First-principles data

According to r2SCAN meta-GGA, sodalite-type Mg4P6N12S has a magnetization M of 0.00 μB/atom.
At the r2SCAN with HSE06's shift level, non-crystalline H15N16Si69 (mass density 2.211 g cm⁻³) (remark: a learned potential made the glass; this method failed a lab check: refractive index) shows an index of refraction at 633 nm of 3.594.
According to r2SCAN meta-GGA, the (001) surface of monoclinic K2IrO4 (space group C2/m, monoclinic) (film 11.6 angstroms in thickness) has an average nearest-neighbor distance of 2.112 Å, a film thickness (nucleus to nucleus) of 9.312 Å and a minimum distance between any two atoms of 1.813 Å.
At the r2SCAN meta-GGA level, monoclinic Li2PbPuSe4 (space group P2/m, monoclinic) shows a hull distance of 42 meV atom⁻¹, a cohesive energy of 3.70 eV atom⁻¹, a crystallographic density Dx of 6.58 g/cm³ and a SOC-corrected formation energy of -1.263 eV atom⁻¹.
At the r2SCAN + SOC level, monoclinic La2PdPtO6 (space group C2/m, monoclinic) shows a spin splitting of the valence band of 0.00 meV, a valence-band spin-splitting constant of 0.00 eV Å, a spin splitting ΔCB of 0.00 meV and a SOC-induced spin-splitting parameter α (conduction band) of 0.00 eV Å.
According to r2SCAN meta-GGA, rhombohedral Rb2NpIr3O12 (space group R-3m, rhombohedral) has a N(EF) of 0.26 per eV per atom.
According to r2SCAN meta-GGA, the (110) surface of famatinite Cu3SbS4 (space group I-42m) (ending in CuSbS2 over S) has a workfunction of 5.35 eV.
According to HSE06 hybrid DFT, a N vacancy defect neighboring a Mg atom occupying a Ga lattice site in wurtzite GaN (space group P63mc, hexagonal) has an Eb for Mg_Ga⁻ + v_N³⁺ -> (Mg_Ga-v_N)²⁺ (> 0 is attractive) of 1.58 eV and an Eb for Mg_Ga⁻ + v_N⁺ -> (Mg_Ga-v_N)⁰ (> 0 is attractive) of 0.85 eV.
At the HSE06 hybrid DFT level, triclinic Li3Sr2IrO6 (space group P-1, triclinic) shows a computed minimum direct band gap of 1.92 eV.
At the r2SCAN meta-GGA level, orthorhombic La3ScS6 (space group Pnnm, orthorhombic) shows an average volume per atom of 23.7 Å³/atom.
According to HSE06 hybrid DFT, monoclinic SnS (space group P21/m, monoclinic) (in the SnSe lattice) has a computed VBM–CBM gap of 1.47 eV. In experiments on unstrained SnS (orthorhombic (GeS-type, Pnma)), the band gap is 1.09 eV (single crystal, 300 K, optical absorption).
At the r2SCAN+rVV10 level, monoclinic Ag3RuBr6Cl2 (space group C2/m, monoclinic) shows a silver 4d occupation number per atom of 9.8, a barycentre of the filled part of the Ag 4d band referenced to the Fermi energy of -2.85 eV, a ruthenium 4d occupation number per atom of 6.6, a barycentre of the filled part of the Ru 4d band referenced to the Fermi energy of -3.11 eV, a bromine 4p occupation number per atom of 5.3 and a barycentre of the filled part of the Br 4p band referenced to the Fermi energy of -2.74 eV.
According to r2SCAN+SOC, Ta9V3Nb2 (space group P1) (remark: doubtful: it includes the strain energy of another functional's geometry) has an E_mix (ref. Ta6Nb and V6Nb, both R-3) of 25.97 meV atom⁻¹.
According to r2SCAN+rVV10 with HSE06 band edges, the α-Mg3Sb2 (0001)/trigonal CaI2 (0001) heterointerface has a valence band offset of Mg3Sb2 with respect to CaI2 of 4.12 eV and a conduction band offset of Mg3Sb2 with respect to CaI2 of 0.354 eV.
At the r2SCAN with HSE06 band edges level, Cu on Mg's site in MgCN2 (space group P63/mmc) shows a photoluminescence linewidth at room temperature for recombination of a conduction-band electron with the defect in charge state 0 of 0.67 eV.
At the HSE06 hybrid DFT level, tetragonal GaCrSnO6 (space group P42nm, tetragonal) shows a computed VBM–CBM gap of 1.03 eV.
According to HSE06 hybrid DFT, substitutional Y on the Ni site at the NiSi2(111)/Si(111) interface, type B orientation (impurity sheet density 1.95×10¹⁴ cm⁻²) (remark: another sort of site lies lower; a lone dopant may differ; an idealized interface; the same calculation in r2SCAN failed its lab check) has an interfacial segregation energy relative to bulk NiSi2 of -2.83 eV and a ΔφBn, doped minus clean interface of -0.81 eV.
At the r2SCAN + SOC level, monoclinic MgN2Cl2 (space group C2/m, monoclinic) shows a spin splitting of the valence band of 0.00 meV, a valence-band spin-splitting constant of 0.00 eV Å, a spin splitting ΔCB of 0.00 meV and a SOC-induced spin-splitting parameter α (conduction band) of 0.00 eV Å.
At the r2SCAN + SOC level, cubic Li2MgSi (space group P-43m, cubic) (remark: The undoped crystal's own electrons and holes change the coefficient by 10 μV/K or more up to 10¹⁹ per cm³ at 600 K and up to 10²⁰ at 900 K, and the second set's often at heavier doping and lower temperature too. Those values hang on the gap, and on giving electrons and holes the same relaxation time. r2SCAN usually makes a gap too narrow. HSE06 gives these bands a gap of 0.49 eV) shows an electrical conductivity per relaxation time σ/τ of the undoped material at room temperature of 0.0087 ×10¹⁸ per Ω m s, an electrical conductivity per relaxation time σ/τ of the undoped material at 600 K of 0.67 ×10¹⁸ per Ω m s and an electrical conductivity per relaxation time σ/τ of the undoped material at 900 K of 3.4 ×10¹⁸ per Ω m s.
According to r2SCAN meta-GGA, monoclinic SrRuO3 (space group C2/c, monoclinic) has a Vzz at the Sr nucleus of 4.63 ×10²¹ V/m², an EFG asymmetry (Sr) of 0.90, a magnitude of CQ(Sr) of 34.1 MHz and a highest Sr NQR frequency of 5.30 MHz.
At the r2SCAN+rVV10 level, alpha-V2O5 (evaluated at temperature T = 600 K) shows a median MFP of heat-carrying phonons of 5.4 nm, a median velocity of the phonons responsible for heat conduction of 3.3 km/s and a median phonon scattering time for heat-carrying modes of 1.6 ps.
At the OFR2 level, tetragonal La3LuAu4O4 (space group I4mm, tetragonal) shows a formation energy from the elements of -2.29 eV atom⁻¹.
According to r2SCAN meta-GGA, CaBiO2Cl (space group P21/m) (at 300 K) has a lattice contribution to the thermal conductivity of 3.1 W/mK, a κL (isotopically pure) of 3.1 W/mK, a lattice thermal conductivity of a polycrystal with 100 nm grains of 2.3 W/mK, a lattice component of thermal diffusivity of 1.7 mm²/s, a CV/V of 1.80 MJ/(m³ K) and a heat-capacity-weighted anharmonic linewidth-to-frequency ratio in percent of 3.4.
According to HSE06 hybrid DFT, orthorhombic LuTi2Al3Ga (space group Fmm2, orthorhombic) has a formation energy from the elements of -0.49 eV atom⁻¹.
At the r2SCAN+rVV10 with HSE06 band edges level, R-3c GaF3(0001) on R-3c AlF3(0001), fit 3 shows a valence band offset of GaF3 with respect to AlF3 of -0.163 eV and a conduction band offset of GaF3 with respect to AlF3 of -3.15 eV.
According to r2SCAN meta-GGA, tetragonal YScPdAg (space group P4mm, tetragonal) has a volume-normalized absorption cross section of a small nanosphere in water (400–700 nm) of 31 μm²/μm³ and a volume-normalized absorption cross section of a small nanosphere in water (700–1350 nm) of 8.3 μm²/μm³.
According to r2SCAN+rVV10 with HSE06 band edges, MoS2 on Mo0.25W0.75S2 has a conduction band offset of MoS2 with respect to Mo0.25W0.75S2 of -0.258 eV.
According to r2SCAN meta-GGA, AgPd5Al9 (space group R3) has a formation energy from the elements of -0.69 eV atom⁻¹.
At the SCAN level, EuGe2-type SrGe2 shows a formation energy from the elements of -0.55 eV atom⁻¹.
According to r2SCAN meta-GGA, tetragonal ZnInAlS4 (space group I-4, tetragonal) has a mean force-constant self-term for Zn of 105 N/m, a mean force-constant self-term for In of 164 N/m, a mean force-constant self-term for Al of 212 N/m and a mean force-constant self-term for S of 149 N/m.
According to DFT-LDA, rhombohedral Bi (-0.8% (11-20) biaxial strain) has a softest optical mode frequency at q = 0 (negative if unstable) of 60.73 1/cm.
According to r2SCAN meta-GGA, tetragonal TiTaGe2Sb2 (space group P4mm, tetragonal) has a L* of 78, a colour parameter a* of -1, a b* value of -1 and a chroma C* of 2.